Calculated properties

| Crystal | Space group | lab value | Method | Result |
|---|---|---|---|---|
| Rb5Li6B11O22 | C2 | - | HSEsol | theoretical min. direct gap 6.22 eV |
| TiAs2O7 | C2/c | - | GW (G0W0 from r2SCAN) | theoretical min. direct gap 5.41 eV; renormalisation factor Z at the valence-band maximum 0.74; renormalisation factor Z at the conduction-band minimum 0.74; theoretical fundamental gap including spin–orbit effects 5.24 eV; theoretical lowest direct energy gap with spin–orbit effects 5.41 eV |
| C12H16CuN2O8 | P-1 | - | HSE06 | theoretical min. direct gap 4.45 eV |
| PbSe | Cmcm | PbSe (phase not stated): band gap = 0.26 eV (300 K, thermal band gap); PbSe (rocksalt, Fm-3m): smallest direct gap = 0.29 eV (300 K) | HSE06 | theoretical min. direct gap 1.33 eV; theoretical fundamental gap including spin–orbit effects 0.88 eV; theoretical lowest direct energy gap with spin–orbit effects 0.89 eV |
| Sr4CrN4 | Pnma | - | HSE06 | theoretical min. direct gap 2.26 eV; theoretical fundamental gap including spin–orbit effects 2.04 eV |
| BiMg2VO6 | Pnma | - | HSE06 | theoretical min. direct gap 4.61 eV; theoretical fundamental gap including spin–orbit effects 4.31 eV; theoretical lowest direct energy gap with spin–orbit effects 4.31 eV |
| Ba2CaAg2CuF14 | C2/c | - | r2SCAN | theoretical min. direct gap 0.26 eV |
| CsNaPdSb2 | Cmcm | - | HSE06 | theoretical min. direct gap 1.08 eV; theoretical fundamental gap including spin–orbit effects 1.04 eV; theoretical lowest direct energy gap with spin–orbit effects 1.08 eV |
| Y4Te3Se4 | C2/m | - | HSE06 | theoretical min. direct gap 2.22 eV; theoretical fundamental gap including spin–orbit effects 1.98 eV; theoretical lowest direct energy gap with spin–orbit effects 2.11 eV |
| chalcopyrite MgSiAs2 | - | band gap = 1.83 eV | r2SCAN0 | theoretical min. direct gap 2.62 eV; volumetric mass density 3.64 g/cm3; decomposition energy ΔEd (compound minus competing phases) -27 meV per atom |
| C6H16Br6N4O4Re | P-1 | - | r2SCAN+rVV10 | theoretical min. direct gap 2.39 eV; theoretical fundamental gap including spin–orbit effects 1.70 eV |
| Ca2AgIrO6 | P1 | - | HSE06 | theoretical min. direct gap 1.49 eV |
| KVCl6 | C2/c | - | HSE06 | theoretical min. direct gap 1.77 eV |
| BiAlTeCl4 | I-4 | - | r2SCAN+rVV10 | theoretical min. direct gap 2.43 eV; theoretical fundamental gap including spin–orbit effects 1.08 eV |
| CdAl4Sb4S | I-4 | - | HSE06 | theoretical min. direct gap 1.71 eV |
| CuGaI3Br | P1 | - | HSE06 | theoretical min. direct gap 3.04 eV; theoretical fundamental gap including spin–orbit effects 2.77 eV; theoretical lowest direct energy gap with spin–orbit effects 2.81 eV |
| (H3O)2GeF6·2H2O | P21/c | - | HSE06 | theoretical min. direct gap 7.90 eV; theoretical fundamental gap including spin–orbit effects 7.90 eV |
| KRuO3 | P63/mmc | - | HSE06 | theoretical min. direct gap 2.18 eV |
| LiAcNI | R3m | - | HSE06 | theoretical min. direct gap 3.11 eV; theoretical fundamental gap including spin–orbit effects 2.29 eV; theoretical lowest direct energy gap with spin–orbit effects 2.98 eV |
| LiInPaCl6 | P-31c | - | HSE06 | theoretical min. direct gap 3.40 eV |
| Cd3Zn5Br16 | P21/m | - | HSE06 | theoretical min. direct gap 4.17 eV |
| Cs2AlPu3O12 | C2/m | - | r2SCAN+U | theoretical min. direct gap 1.35 eV; theoretical fundamental gap including spin–orbit effects 1.08 eV |
| ordered Mg2.75Hg0.25As2 | C2 | - | HSE06 | theoretical min. direct gap 1.71 eV |
| Ca2H3B5O11 | C2 | - | HSE06 | theoretical min. direct gap 7.55 eV; theoretical fundamental gap including spin–orbit effects 7.37 eV |